* YWN3 (space group P21/m), N vacancy, site 2e at 0.56 0.25 0.66: r²SCAN with HSE06 band edges (remark: further charges may be stable) unpaired electron count at charge +3 0.00, unpaired electron count at charge +2 1, unpaired electron count at charge +1 0.00
* BaLaCuS3 (space group Pnma), (101) surface plane, S-terminated, with S beneath, from the bulk band edges: DFT-HSE06 surface IP 5.9 eV
* Mn3Ga2Al (space group Cmmm): DFT-r2SCAN ΔHf -0.3 eV atom⁻¹
* cubic PdAs2 (100)/cubic HfPdSn (100): r²SCAN+rVV10 with HSE06 band edges (remark: this method failed a lab check: a barrier's change between two metals on one substrate) n-type Schottky barrier height 0.12 eV, p-type Schottky barrier height 0.46 eV
* TlIO4 (thallium periodate) (space group I4_1/a), n-type carriers: r²SCAN with spin–orbit coupling thermopower at 600 K for a doping level of 1e+18 cm⁻³ -674 μV K⁻¹, thermopower at 600 K for a doping level of 1e+19 cm⁻³ -476 μV K⁻¹, thermopower at 600 K for a doping level of 1e+20 cm⁻³ -281 μV K⁻¹, thermopower at 600 K for a doping level of 1e+21 cm⁻³ -108 μV K⁻¹
* CaPt2Al3 (space group C2/m): DFT-r2SCAN intensity reflection coefficient at 450 nm 46 %, intensity reflection coefficient at 550 nm 65 %, intensity reflection coefficient at 633 nm 70 %, intensity reflection coefficient at 650 nm 70 %
* δ-niobium nitride, pressure: 1.5 GPa: rSCAN (remark: doubtful: it includes the strain energy of another functional's geometry) H − H(P63/mmc) -17.07 meV atom⁻¹
* La12AgIn3 (space group P4/mmm): DFT-r2SCAN La 5d partial density of states at the Fermi level per eV per La atom 1.19, La 4f partial density of states at the Fermi level per eV per La atom 0.11, Ag 4d partial density of states at the Fermi level per eV per Ag atom 0.097, In 5s partial density of states at the Fermi level per eV per In atom 0.012, In 5p partial density of states at the Fermi level per eV per In atom 0.51
* Ti3Mo (space group Immm): DFT-r2SCAN rms Fermi velocity 3.07 10⁵ m/s, ωp (E ∥ a) 4.40 eV, plasma frequency for light polarized along b 4.95 eV, ħω_p,c 3.36 eV
* Zr2Pt2Au (space group P4/mbm): DFT-r2SCAN density of states at the Fermi level 0.61 per eV per atom
* CsIO3 (cesium iodate) (space group R3m): DFT-HSE06 volume 21 A^3/atom; vs measured: volume 20.37 Å³/atom (296 K, diffraction)
* Mg2FeH6 (magnesium iron hydride) (space group Fm-3m), pressure: 5 GPa: DFT-PBEsol effective mass of electrons 0.89 mₑ
* L12 Ni3Cu: DFT-r2SCAN average linear thermal expansion coefficient at room temperature 12.1 ppm/K, mean coefficient of linear thermal expansion from 300 to 1000 K 13.1 ppm/K, coefficient of thermal expansion at room temperature in the full quasiharmonic approximation 12.9 ppm/K, electronic part of the thermal expansion 0.2 ppm/K, mean Gruneisen coefficient γ(300 K) 1.99, (∂P/∂T)_V at room temperature 7.3 MPa/K
* Ba2SrSc (space group F-43m): HISS+SOC volume 49 A^3/atom
* ordered Sr0.25Ca0.75Sn3 (space group P4/mmm): DFT-r2SCAN EFG Vzz (Sr) 0.80 ×10²¹ V/m², Sr quadrupolar asymmetry parameter ηQ 0.00, Sr quadrupolar coupling magnitude 5.88 MHz, highest-frequency Sr NQR line 0.980 MHz
* La2Rh (space group R-3m), (11-20) surface plane, film thickness 10.6 Å: DFT-HSE06 work function 2.9 eV
* LaMnN3 (space group P-1): DFT-r2SCAN closest N–N contact distance 1.26 angstrom, closest Mn–N contact distance 1.79 angstrom, closest La–N contact distance 2.48 angstrom
* Nd2CuScS5 (space group Cmc2_1): DFT-r2SCAN EFG Vzz (Cu) 4.74 ×10²¹ V/m², Cu quadrupolar asymmetry parameter ηQ 0.23, Cu quadrupolar coupling magnitude 25.2 MHz, highest-frequency Cu NQR line 12.7 MHz, EFG Vzz (Sc) -2.46 ×10²¹ V/m², Sc quadrupolar asymmetry parameter ηQ 0.48
* baddeleyite-type hafnium oxide, defect pair of Ti at the Hf position and Ba at the Hf position: DFT-r2SCAN metastable (1−/2−) CTL above the VBM 0.94 eV
* Fe3CrSn2(PO4)6 (space group R3): r²SCAN+U closest P–O contact distance 1.50 angstrom, closest Cr–O contact distance 1.90 angstrom, closest Fe–O contact distance 1.90 angstrom, closest Sn–O contact distance 2.13 angstrom
* WPd5Ag2 (space group I4/mmm): DFT-r2SCAN ε″ (interband, 0.5 eV) 61, ε″ (interband, 0.75 eV) 25, ε″ (interband, 1 eV) 38, ε″ (interband, 1.25 eV) 44, ε″ (interband, 1.5 eV) 43, ε″ (interband, 2 eV) 36
* Pt2AgSn4 (space group R-3m): DFT-r2SCAN C11 130 GPa, C12 76.2 GPa, C13 64.5 GPa, C33 163 GPa, C44 26.4 GPa, C14 -6.5 GPa
* Mg2AuBi (space group P4/mmm): DFT-r2SCAN (ρλ)_max (worst transport axis) 12.3 ×10⁻¹⁶ Ω m²
* Cs3RhI6 (space group C2/m): r²SCAN+rVV10 energy above the ground-state hull 79 meV atom⁻¹, atomization energy per atom 2.83 eV atom⁻¹, volumetric mass density 4.60 g/cc, formation energy with SOC -1.135 eV atom⁻¹